r²SCAN run on titanium tin carbide MAX phase finished: unit cell dimension a = 3.163 angstrom, cell parameter along the c axis = 13.737 angstrom; vs measured: a = 3.164, c = 13.69 Å (211 MAX phase, hexagonal, powder, 300 K, synchrotron XRD)